{"formula": "LiTl(SeO4)2", "sg": "C2/m", "xc": "HSE06", "computed E_gap [eV]": 3.17}
{"formula": "Mg5 Ni3 O8", "sg": "R3̄m", "xc": "GW (G₀W₀@r2SCAN)", "computed E_gap [eV]": 5.32}
{"formula": "ordered Cs₂Te₁.₅Se₀.₅S", "sg": "P1", "xc": "DD-RSH-CAM with spin-orbit coupling", "computed E_gap [eV]": 2.16}
{"formula": "Co2 Ni9 Pd1", "sg": "P4/mmm", "xc": "HSE06", "computed E_gap [eV]": 0.00}
{"formula": "SnZnSe2", "sg": "P3m1", "case": "at 2 GPa", "xc": "GW (G₀W₀@HSE06)", "computed E_gap [eV]": 0.83}
{"formula": "O13 S5 Sc2", "sg": "P1̄", "xc": "HSE06", "computed E_gap [eV]": 3.31}
{"formula": "Pb1 Se3 Sn2", "sg": "Immm", "case": "+0.75% biaxial strain in the (001) plane", "xc": "PBEsol", "computed E_gap [eV]": 0.00}
{"formula": "ordered Ba₁.₅Sr₀.₅Ge", "sg": "Ibam", "xc": "HSE06", "computed E_gap [eV]": 0.26}
{"formula": "Al1 In1 Se3 Te1 Zn1", "sg": "P1", "xc": "HSE06", "computed E_gap [eV]": 2.14}
{"formula": "Ag1 In1 Se1 Te1", "sg": "P2/m", "xc": "PBEsol", "computed E_gap [eV]": 0.00}
{"formula": "N6 W1 Zr3", "sg": "Cmc2₁", "xc": "HSE06", "computed E_gap [eV]": 2.60}
{"formula": "Al2 Ga1 P3", "sg": "Cc", "xc": "GW (G₀W₀@r2SCAN)", "computed E_gap [eV]": 2.60}
{"formula": "Ge1 Ni3", "sg": "P6₃/mmc", "case": "+2.4% uniaxial strain along [1-100]", "xc": "PBEsol", "computed E_gap [eV]": 0.00}
{"formula": "In3BN2P2", "sg": "P-4m2", "case": "-1.5% biaxial strain in the (001) plane", "xc": "HSE06", "computed E_gap [eV]": 0.00}
{"formula": "Cr5 Mo11", "sg": "Pm", "xc": "r²SCAN", "computed E_gap [eV]": 0.00}
{"formula": "Li2 Se2 Zn1", "sg": "P4₂/nmc", "xc": "r2SCAN+rVV10", "computed E_gap [eV]": 2.22}
{"formula": "C2 Nb1 V1", "sg": "Pmmm", "case": "3 + 3 superlattice", "xc": "HISS", "computed E_gap [eV]": 0.00}
{"formula": "Sn7Nb12O44", "sg": "P-1", "xc": "HSE06", "computed E_gap [eV]": 4.20}
{"formula": "Cs8MoAs14O4", "sg": "C2", "case": "start: HSE06", "xc": "GW (G₀W₀@HSE06)", "computed E_gap [eV]": 2.86}
{"formula": "Cu3 Li1 Na2 Si6", "sg": "R32", "xc": "PBEsol", "computed E_gap [eV]": 0.00}
{"formula": "NiSn2F6", "sg": "C2/c", "xc": "HSE06", "computed E_gap [eV]": 4.33}
{"formula": "Cl4 Gd1 H2 Tm1", "sg": "P6̄m2", "xc": "HSE06", "remark": "4f levels left out", "computed E_gap [eV]": 5.31}
{"formula": "PrFeO3", "sg": "Pnma", "xc": "HSE06", "remark": "4f levels left out", "computed E_gap [eV]": 3.65, "measured": "band gap 1.99 eV (powder, diffuse reflectance)"}
{"formula": "ordered Ga₀.₈₇₅Al₀.₁₂₅RhF₆", "sg": "R3̄", "xc": "r2SCAN0", "computed E_gap [eV]": 5.42}
{"formula": "Al6 La4 O15", "sg": "C2/c", "xc": "HSE06", "computed E_gap [eV]": 6.11}
{"formula": "(100) ordered Sn₀.₄Ge₀.₆Se₀.₂Te₀.₈ surface", "sg": "Imm2", "case": "8.4 Å film", "xc": "HSE12s", "computed E_gap [eV]": 0.60}
{"formula": "Sr2La2MgRuO8", "sg": "P-1", "xc": "HSE06", "computed E_gap [eV]": 1.28}
{"formula": "Ir1 Mg2 O6 Rh1", "sg": "R3", "xc": "HSE06", "computed E_gap [eV]": 0.29}
{"formula": "Cu3 Mn1 Na1 S4", "sg": "P4̄3m", "xc": "r²SCAN", "computed E_gap [eV]": 0.00}
{"formula": "C12H10ClNO2Ru", "sg": "P-1", "xc": "HSE06", "computed E_gap [eV]": 3.49}
{"formula": "Ag2 Co1 H9 Rb3", "sg": "R3̄m", "xc": "HSE06", "computed E_gap [eV]": 0.00}
{"formula": "PdSiF6", "sg": "R-3", "xc": "r²SCAN", "computed E_gap [eV]": 2.56}